Computed values

Crystal & Space group & Case & Functional & Remark & Result & lab value \\
\hline
monoclinic Cu$_{2}$GeSe$_{3}$ & Cc & - & hybrid DFT (HSE06) & - & theoretical E$_{gap}$ 0.61 eV & band gap 0.81 eV (300 K, optical absorption edge) \\
Heusler Co2MnGa & Fm-3m & neutral Ga vacancy, Ga-rich & DFT (r2SCAN) & ends as Co on Ga's site beside a vacancy of Co & defect formation energy without geometry optimisation 4.46 eV; change in total magnetization 6.5 Bohr magnetons & - \\